DFT results

PBEsol predicts that Mn2FePb3 in Cmmm has a frequency of the lowest Γ-point optical mode (negative values denote imaginary frequencies) of 70.20 1/cm.
r2SCAN with HSE06 band edges predicts that Nd(Cd) in CdZnSi2P4 in I-4 (remark: 4f levels left out) has a (0/+1) level relative to the valence band maximum of 1.85 eV, a (0/+1) level's depth below the conduction band minimum of 0.28 eV, a (-1/0) level relative to the valence band maximum of 2.12 eV and a (-1/0) level's depth below the conduction band minimum of 0.01 eV.
r2SCAN gives ScSeS in C2/m a V_zz at the S nucleus of 1.36 ×10²¹ V/m², a sulfur electric field gradient (EFG) asymmetry parameter of 0.60, a magnitude of e²qQ/h at the S site of 2.29 MHz and a maximum sulfur nuclear quadrupole resonance (NQR) frequency of 1.21 MHz.
r2SCAN gives Na3MoO4Cl in P4/nmm (at T = 300 K) a cutoff frequency for 50% of the phonon heat transport in 100 nm grains of 67 1/cm.
HSE06+SOC predicts that antiperovskite Sr3SnO in Pm-3m has a S_undoped(300 K) of -9 μV K⁻¹, a S_undoped(600 K) of -4 μV K⁻¹ and a S_undoped(900 K) of 3 μV K⁻¹.
TM gives Rb2LiAlH6(110) in Fm-3m (thickness t = 8.4 Å) a surface ionization energy of 4.40 eV.
HSE06 gives Y2Se2S in Immm a calculated minimum direct energy gap of 2.33 eV and a calculated band-gap energy (incl. SOC) of 1.78 eV.
r2SCAN+rVV10 gives La4SiBiSe2 in P2/m a shortest La–Si bond length of 3.07 Å, a shortest La–Se bond length of 3.08 Å and a shortest La–Bi bond length of 3.19 Å.
r2SCAN with HSE06 band edges predicts that Tm(In) in AuInS in P21/c (defect formation energy minimized over growth conditions) (remark: further charges may be stable) has a defect formation enthalpy with the Fermi energy at midgap of 2.20 eV.
As measured, As2Te3 (C2/m) has a density of 6 g/cm³ (300 K) and a bulk modulus of 24 GPa (powder, high-pressure X-ray diffraction). r2SCAN+rVV10 predicts that monoclinic arsenic telluride has a shear modulus G of 18.4 GPa, a Young's modulus of elasticity of 44.7 GPa, a Poisson's ratio of 0.22, a volumetric mass density of 6.04 g/cm^3, an inverse volume compressibility of 23.5 GPa and a universal anisotropic index of 2.1.
r2SCAN+rVV10 gives Ca5Ge2Sb2 in Cmce a V_zz at the Ge nucleus of -1.50 ×10²¹ V/m², a germanium electric field gradient (EFG) asymmetry parameter of 0.92, a magnitude of e²qQ/h at the Ge site of 7.12 MHz, a maximum germanium nuclear quadrupole resonance (NQR) frequency of 1.10 MHz, a V_zz at the Sb nucleus of -2.47 ×10²¹ V/m² and an antimony electric field gradient (EFG) asymmetry parameter of 0.56.
r2SCAN+rVV10 gives VSiTe in P4/nmm an interband part of Im ε(ω) at a photon energy of 3 eV of 13 and an interband part of Im ε(ω) at a photon energy of 5 eV of 12.
PBEsol gives Ba2Ag2AsBi in P-6m2 an average DOS within approximately ±0.2 eV of the Fermi level of 0.078 states/eV per atom, a shear modulus (VRH average) of 26.68 GPa, a modulus of elasticity (Hill average) of 66.82 GPa, a C11 of 101.7 GPa, a C12 of 41.87 GPa and a C13 of 23.53 GPa.
r2SCAN gives CmIn in P4/mmm a Drude plasma frequency of 4.00 eV, a r.m.s. Fermi speed of 4.86 ×10⁵ m/s, a ρ_0λ product of 17.8 ×10⁻¹⁶ Ω m², a plasma frequency along the direction where it is lowest of 1.95 eV, a maximum plasma frequency of 4.71 eV and a product of bulk resistivity and mean free path (ρ_0λ) along the optimal axis of 13.2 ×10⁻¹⁶ Ω m².
r2SCAN predicts that DyNiAl4 in Cmcm has an E_form of -0.59 eV/atom.
r2SCAN+rVV10 shifted to the HSE06 gap predicts that La2AsN in P2/c has a principal refractive index at 589 nm (axis nearly normal to the ab plane) of 3.13, an index of refraction along b at a wavelength of 589 nm of 3.51 and a n(589 nm) at 6° from the a axis of 3.68.
r2SCAN gives Bi3Ni3O11 in Pn-3 a volume of 10.7 Å^3/atom.
HSE06 gives Nb(Ti) in Li3TlTiS4 in P-43m a (0/+1) level relative to the valence band maximum of 2.64 eV, a (0/+1) level's depth below the conduction band minimum of 0.96 eV, a (-1/0) level relative to the valence band maximum of 3.49 eV and a (-1/0) level's depth below the conduction band minimum of 0.11 eV.
HSE06 predicts that FrRbBr2 in R-3m has a calculated band-gap energy of 5.22 eV.
r2SCAN+rVV10 gives La3MgAlSe7 in P63 an E_form of -1.96 eV/atom.
PET-OMat-S (machine-learned potential) predicts that Li2CoCrO4 in C2/m (under uniaxial strain of +1% in the [001] direction) has a volume of 8.7 Å^3/atom.
r2SCAN predicts that Mn2P2S7 in C2 has a stiffness matrix element C46 of 2.0 GPa.
r2SCAN predicts that La3RhIrPtSn3 in P-6 has an interband part of Im ε(ω) at a photon energy of 0.5 eV of 31, an interband part of Im ε(ω) at a photon energy of 0.75 eV of 15, an interband part of Im ε(ω) at a photon energy of 1 eV of 13, an interband part of Im ε(ω) at a photon energy of 1.25 eV of 21, an interband part of Im ε(ω) at a photon energy of 1.5 eV of 26 and an interband part of Im ε(ω) at a photon energy of 2 eV of 20.
r2SCAN with HSE06 band edges gives S(Ge) in zinc-blende GeSi (defect formation energy minimized over growth conditions) (remark: further charges may be stable) a defect formation energy at the valence band maximum (q = +2) of 1.98 eV, a defect formation energy at the valence band maximum (q = +1) of 2.23 eV and a defect formation energy at the valence band maximum (q = 0) of 2.96 eV.